Formula & Space group & Case & Theory & Remark & Result & experiment \\
\hline
CuAlCl4 & P-42c & - & r²SCAN & - & K/μ 1.89; v_l 3.12 km s⁻¹; transverse speed of sound 1.74 km s⁻¹; average acoustic velocity 1.93 km s⁻¹; Debye temperature 198 K; glass limit of κ_lat 0.43 W/mK & - \\
74.7SnO2·9.9In2O3·8.8WO3·6.6ZnO glass & - & - & r2SCAN+rVV10 & a learned potential made the glass & harmonic phonon specific heat at 100 K 0.157 J/g·K; harmonic phonon specific heat at 150 K 0.232 J/g·K; harmonic phonon specific heat at 200 K 0.290 J/g·K; harmonic phonon specific heat at 250 K 0.334 J/g·K; harmonic phonon specific heat at room temperature 0.366 J/g·K; harmonic phonon specific heat at 400 K 0.408 J/g·K & - \\
(101)-oriented ScMoGe surface & No. 62 & - & r²SCAN & on (101), next to Mo and Sc & r²SCAN co-adsorption energy of adjacent H2 fragments -1.73 eV & - \\
MoSSe monolayer (S side down)/Cr(110) & - & - & r2SCAN+rVV10 & - & rigid work of separation 2.103 J/m2; interface distance d 2.05 Å; contact work function 4.971 eV; change in vacuum level upon adsorption of the 2D material -0.703 eV & - \\
CaO2 (calcium peroxide) & No. 15 & +1% uniaxial strain along [010] & HSE06+BSE & - & lowest direct exciton binding energy 1.989 eV; refractive index at λ = 589 nm from the Bethe–Salpeter equation 1.862 & unstrained CaO2 (tetragonal, I4/mmm): refractive index = 1.895 (at 589 nm) \\
orthorhombic perovskite copper selenite & - & - & r²SCAN & - & elastic stiffness constant C44 51.7 GPa; elastic stiffness constant C55 24.3 GPa; elastic stiffness constant C66 56.9 GPa & - \\
ZnSb4(NH3)6S7 & No. 2 & - & r2SCAN+rVV10 & - & elastic stiffness constant C11 36.0 GPa; elastic stiffness constant C12 14.7 GPa; elastic stiffness constant C13 14.1 GPa; elastic stiffness constant C22 36.3 GPa; elastic stiffness constant C23 10.7 GPa; elastic stiffness constant C33 30.2 GPa & - \\
GaAl2N3 & No. 139 & +1.6% biaxial strain in the (001) plane, other dimensions held & HSE & - & calculated E_g (direct) 4.566 eV & GaAl2N3 (alloy, P63mc): band gap = 4.87 eV (film, optical transmittance and reflectance) \\
SrPt3O4 & No. 223 & - & HSE & - & calculated E_gap 0.0 eV & - \\
double perovskite La2MnTiO6 & - & - & r2SCAN+U & - & mean Mn spin moment together with the spin it induces in its surroundings 5 μB & - \\
InAs/Zn0.4375Cd0.5625S0.3125Te0.6875 on GaSb(110) & - & - & HSE06 + spin-orbit coupling & this method failed a lab check: barrier for electrons & conduction-band edge of Zn0.4375Cd0.5625S0.3125Te0.6875 above that of InAs 0.799 eV & - \\
Co2Ga2Ge & P-3m1 & - & SevenNet-0 (machine-learned potential) & - & lowest ω_opt(Γ) (< 0 if imaginary) 101.0 cm^-1 & - \\
C29H35NO6 & No. 1 & - & r2SCAN+rVV10 & - & nearest-neighbour C–H distance 1.08 Å; nearest-neighbour C–O distance 1.21 Å; C–C nearest-neighbor distance 1.35 Å; nearest-neighbour C–N distance 1.41 Å & - \\
Sc2ZrIn & P4/mmm & -1% biaxial strain in the (001) plane & r2SCAN+D3(BJ)-ATM & - & V/N 23 A^3/atom & - \\
ZnAl & No. 129 & neutral zinc-on-aluminum antisite defect (Zn_Al), 32-atom cell & GGA-PBEsol & doubtful & electronic DOS in a window of about ±0.4 eV centered on the Fermi energy 0.341 states/eV per atom & - \\
Ba4SrRu3O12 & No. 186 & - & r²SCAN & - & conduction-band density-of-states effective mass 7.8 m_e; effective conduction band density of states (300 K) 5.5e+20 per cm³; E(next same-spin CB) − E(lowest CB) 0.00 eV; separation between the spin-up and spin-down conduction band minima 0.06 eV; effective mass of a hole (m*_h) 4.8 m_e; density-of-states mass m_d* for holes 3.3 m_e & - \\